Calculated properties

| compound | space group | case | measured | theory | remark | result |
|---|---|---|---|---|---|---|
| V3MgK2F12 | C2/m | - | - | r2SCAN+U | - | nearest neighbours (V–F) 1.91 Å; nearest neighbours (Mg–F) 1.97 Å; nearest neighbours (K–F) 2.77 Å |
| IrNiSr | Imma | - | - | r2SCAN | - | site moments (Ni) 0.30 μB; site moments (Ir) 0.08 μB |
| magnesium selenide (MgSe) | P4222 | - | MgSe (Fm-3m): bulk modulus 62.8 GPa (powder, energy-dispersive X-ray diffraction under pressure) | r2SCAN | - | bulk modulus 28 GPa |
| MgCu2O4 | I41/a | (101) surface, a half layer of O termination above MgO and, on the other side, a half layer of O termination above O and Cu3O2 | - | r2SCAN | - | mean surface energy 1.71 J/m²; mean tensile surface stress averaged over directions 0.3 N/m |
| Ga2MgTe4 | P-42m | - | - | PBEsol+D3 | - | lowest optical phonon at the zone centre (negative if imaginary) 41.56 cm⁻¹ |
| Pb2ZrTiO6(100) [perovskite (110)]/SrBiO3(010) | - | - | - | r2SCAN+rVV10 | - | shortest distance across 2.01 Å |
| Zn2NiY | Cmcm | - | - | r2SCAN | - | field gradient Vzz (Y) 6.01 ×10²¹ V/m²; field gradient's asymmetry (Y) 0.46; field gradient Vzz (Ni) -2.05 ×10²¹ V/m²; field gradient's asymmetry (Ni) 0.60; quadrupole coupling size (Ni) 8.04 MHz; highest NQR line (Ni) 4.25 MHz |
| In4Bi3S10 | P-1 | S vacancy (V_S), Wyck. 2i, x/a = 0.37, y/b = 0.52, z/c = 0.9 | - | HSE06 | further charges may be stable | transition level above valence band (+4/0) 0.73 eV; transition level below conduction band (+4/0) 0.85 eV; transition level above valence band (0/-2) 0.98 eV; transition level below conduction band (0/-2) 0.60 eV |
| Ba2SrB2S6 | C2/m | - | - | r2SCAN+rVV10 and r2SCAN | - | strongest infrared line 840 cm-1; strongest infrared line's intensity 2112 km/mol; total infrared intensity 5562 km/mol; highest polar longitudinal frequency 888 cm-1 |
| Ni6SbTe2 | I4mm | - | - | r2SCAN | - | states at the Fermi level per eV per atom of its element (Ni 3d) 0.67; states at the Fermi level per eV per atom of its element (Sb 5s) 0.031; states at the Fermi level per eV per atom of its element (Sb 5p) 0.35; states at the Fermi level per eV per atom of its element (Te 5s) 0.025; states at the Fermi level per eV per atom of its element (Te 5p) 0.41 |
| AuPd2Ba4 | I-42d | - | - | r2SCAN | metallic, and in good metals electrons carry most of the heat | bulk over shear modulus 2.53; longitudinal sound speed 2.47 km/s; transverse sound speed 1.26 km/s; mean sound speed 1.41 km/s; Debye temperature 128 K; minimum lattice thermal conductivity 0.26 W/(m K) |
| AlY3N | Pm-3m | (111) surface, a half layer of N termination above Y3Al | - | r2SCAN | - | work function 3.9 eV |
| CaAlF6 | Fm-3m | - | - | PET-MAD-S 1.6 (machine-learned potential) | - | volume 16 Å³ per atom |
| AlLiRb2As2 | Ibam | - | - | r2SCAN+rVV10 | - | elastic constant (C44) 10.3 GPa; elastic constant (C55) 23.3 GPa; elastic constant (C66) 10.7 GPa |
| Co2ThSi2 | I4/mmm | (001) surface | - | r2SCAN | on the Th side of (001), next to Th | barrier to splitting gaseous H2 in r2SCAN 0.09 eV; barrier to splitting adsorbed H2 in r2SCAN 0.21 eV; transition-state energy for splitting H2 in r2SCAN 0.09 eV |
| VIn2F4 | I4/mmm | - | - | r2SCAN+U | - | mean Bader charge (In) 0.91 e; mean Bader charge (V) 1.62 e; mean Bader charge (F) -0.86 e |